Simulation summary

- Os11IrSi12 (P4/mmm): r²SCAN net magnetization 0.0 μB/atom
- YTiF6 (Immm): r2SCAN+U electron effective mass along [010] 2.9 m_0, electron m* (∥ a) 3.0 m_0, conduction-band effective mass along c 11 m_0
- Mn2PtSe6 (C2/m): r2SCAN+rVV10 vibrational Helmholtz energy A_vib at 50 K 30 meV per atom, vibrational Helmholtz energy A_vib at 100 K 27 meV per atom, vibrational Helmholtz energy A_vib at 200 K 7 meV per atom, vibrational Helmholtz energy A_vib at 298 K -23 meV per atom, vibrational Helmholtz energy A_vib at 600 K -158 meV per atom, vibrational Helmholtz energy A_vib at 1000 K -396 meV per atom
- V2Pd9Al (P4/mmm): r²SCAN formation energy per atom -0.4 eV atom⁻¹
- Fm-3m Yb(110) on Fm-3m SrO(100), fit 2: r2SCAN+rVV10 minimum atom–atom distance between film and substrate 2.28 angstrom, dipole-induced potential shift at the interface 2.52 eV
- UAs (Pm-3m): r²SCAN optical absorption per unit volume of a small spherical particle in water between 400 and 700 nm 13 μm²/μm³, optical absorption per unit volume of a small spherical particle in water between 700 and 1350 nm 3.9 μm²/μm³
- LaPdAs (P63/mmc), (10-12) surface, top layer PdAs, then 2 La: r²SCAN surface energy σ 1.0 J m-2
- Ag2CuSbTe4 (I-42m): r2SCAN+rVV10 formation energy per atom 0.0 eV atom⁻¹
- La6Au2ON (P21/c): r2SCAN+rVV10 mean atoms-in-molecules (AIM) basin volume for La 24.8 Å^3, mean atoms-in-molecules (AIM) basin volume for Au 37.2 Å^3, mean atoms-in-molecules (AIM) basin volume for O 13.9 Å^3, mean atoms-in-molecules (AIM) basin volume for N 15.3 Å^3
- AgCuHgSiS4 (I-4), Hg-site vacancy, in the growth that favours it most: r2SCAN with HSE06 band edges (remark: further charges may be stable) defect formation energy E^f for a mid-gap Fermi level 1.21 eV
- HfW (Fd-3m): r²SCAN lowest optical phonon frequency at Γ (imaginary shown as negative) 116.1 cm-1
- Sn3C (Imm2): r2SCAN+SOC calculated VBM–CBM gap 0.0 eV
- SrMg4Pd2 (P42/mnm): r2SCAN+rVV10 density 4.36 g/cm^3, E_hull (compound itself excluded from the hull) 6 meV per atom, atomization energy per atom 3.04 eV atom⁻¹, electronic density of states at the Fermi level N(E_F) 0.46 per eV per atom
- TiS5 (Cmcm), electron transport: r2SCAN + spin-orbit coupling (remark: The undoped crystal's own electrons and holes change the coefficient by 10 μV/K or more up to 10¹⁹ per cm³ at 300 K, up to 10²⁰ at 600 K and up to 10²⁰ at 900 K, and the second set's often at heavier doping and lower temperature too. Those values hang on the gap, and on giving electrons and holes the same relaxation time. r2SCAN usually makes a gap too narrow. HSE06 gives these bands a gap of 0.06 eV) thermoelectric power at 300 K and a carrier density of 1e+18 cm⁻³ -34 μV/K, thermoelectric power at 300 K and a carrier density of 1e+19 cm⁻³ -129 μV/K, thermoelectric power at 300 K and a carrier density of 1e+20 cm⁻³ -51 μV/K, thermoelectric power at 300 K and a carrier density of 1e+21 cm⁻³ -20 μV/K
- GdAlO3 (R-3c): PBEsol+SOC net magnetization 1.4 μB/atom
- C5H10ErNO8 (P21), (10-2) surface, ending in H (out of HO) over H, O (out of 3 O), H2N (out of H4NO), half a plane of C, CH, H, H (out of CHO), O (out of HO2), HO (out of HO2), CO (out of CHO), half a plane of C, H2O (out of H4NO), 2 O (out of 3 O), Er, C, O (out of HO) and HO: r2SCAN+rVV10 surface energy σ 0.4 J m-2
- Sr3Al2P4 (Pnnm), at 300 K: r2SCAN+rVV10 lattice thermal conductivity along the a axis 3.2 W/(m K), lattice thermal conductivity along the b axis 3.0 W/(m K), κ_lat (c axis) 7.2 W/(m K)
- PrMnO3 (Pnma): HSE (remark: 4f moments left out) highest Mn on-site moment magnitude within atom-centered spheres 3.35 μB
- Ba2MgAsP (Cmc21): HSE06 + spin-orbit coupling undoped a-axis Seebeck coefficient at 900 K -490 μV/K, thermopower S (undoped, b direction, 900 K) -141 μV/K, intrinsic Seebeck coefficient along the c axis at 900 K -423 μV/K
- HTeO3 (Pna21), O-site vacancy, site 4a at 0.15 0.84 0.22: r2SCAN+rVV10 with HSE06 band edges (remark: further charges may be stable) number of unpaired spins in charge state +2 0.00, number of unpaired spins in charge state +1 1, number of unpaired spins in charge state 0 0.00
- Tl2SnTeSe4 (I4/mcm), gap: HSE06, wavelength: 589, thickness: 500: r2SCAN with spin-orbit coupling, by independent particles and with the shift to HSE06's gap spread in the absorption edge across light polarizations with SOC 0.44 eV, absorption coefficient α at λ = 589 nm (SOC included) 27.53 per μm, maximum theoretical photovoltaic efficiency of a 500 nm thick absorber layer including spin-orbit coupling 17.7 %, independent-particle electronic dielectric constant ε_∞ with SOC 12.73
- ZnInGeAs3 (Cm), Ce incorporated on the In sublattice, in the growth that favours it most: r2SCAN+rVV10 with HSE06 band edges defect formation energy E^f for a mid-gap Fermi level 2.46 eV
- CeTe4Br6 (C2/m): r2SCAN+rVV10 E above hull 68 meV per atom, atomization energy per atom 2.99 eV atom⁻¹, density 4.63 g/cm^3, heat of formation with spin-orbit effects included -0.875 eV atom⁻¹
- TiTaNiPd (P4mm): r²SCAN principal EFG component V_zz at the Pd site -7.46 ×10²¹ V/m², EFG asymmetry parameter η at the Pd site 0.00, Pd quadrupolar coupling constant C_Q (absolute value) 119 MHz, highest NQR transition frequency for Pd 35.7 MHz
- NbFeSb (110) (F-43m)/TiO2 (101) (I41/amd) interface: r2SCAN+rVV10 interface separation energy 1.69 J m-2, minimum atom–atom distance between film and substrate 1.92 angstrom, dipole-induced potential shift at the interface -1.06 eV
- Sc4W2Ga3C3 (C2/c): r²SCAN 3d-projected electron count per Sc site in the occupied bands 1.8, Sc 3d-band center vs. E_F (occupied states) -2.43 eV, 5d-projected electron count per W site in the occupied bands 4.8, W 5d-band center vs. E_F (occupied states) -3.26 eV, 4s-projected electron count per Ga site in the occupied bands 1.2, Ga 4s-band center vs. E_F (occupied states) -6.22 eV
- AlAs, -2% biaxial strain in the (111) plane: PBEsol+D4 average volume per atom 22 Å³/atom; vs experiment: unstrained AlAs (F-43m): volume 22.67 Å³/atom (diffraction)
- α-Bi2O3 (P21/c), N on O's site, site 4e at 0.28 0.2 0.21: r2SCAN with HSE06 band edges zero-phonon line (ZPL) for electron capture at q = 0 2.41 eV, E_rel (e⁻ capture at q = 0) 0.66 eV, ⟨ħω⟩ (e⁻ capture, initial q = 0) 46 meV, lower limit on the Huang–Rhys factor for electron capture by a center of charge 0 14.3, classical nonradiative multiphonon (NMP) barrier for electron capture in charge state 0 1.17 eV, emission peak energy for radiative electron capture in charge state 0 1.75 eV
- ZnGaAlTe4 (I-4): r2SCAN and r2SCAN+rVV10 largest linear electro-optic coefficient 4.76 pm/V, max. electro-optic FOM (n³r) 111 pm/V, largest n³r divided by the dielectric constant along the field 10.5 pm/V
- sellaite (MgF2), +1.5% shear strain between [001] and [110]: GGA-PBEsol lowest optical phonon frequency at Γ (imaginary shown as negative) 84.35 cm-1, average lattice thermal conductivity at 300 K 20.06 W/(m K), in-plane (⊥ c) lattice thermal conductivity at 300 K 16.66 W/(m K), c-axis phonon thermal conductivity κ_ph at T = 300 K 26.87 W/(m K), average κ_L at 300 K (isotopically pure) 20.34 W/(m K); vs experiment: unstrained MgF2 (P42/mnm): thermal conductivity 14.6 W/(m K) (polycrystal, Irtran 1), thermal conductivity 21 W/(m K) (single crystal, in the basal plane), thermal conductivity 0.21 W/(cm K), or 21 W/(m K) (single crystal, along c, at 273 or 293 K)
- K2CaThSe4 (P2/m): r2SCAN+rVV10 E(VB) − E(VB−1) 0.01 eV
- Sc3LiAl2 (P4/mmm): HSE K_0 57 GPa